Aluminum
First ionization energy: 578 kJ/mol

Silicon
First ionization energy: 787 kJ/mol

Phosphorus
First ionization energy: 1012 kJ/mol

Sulfur
First ionization energy: 1000 kJ/mol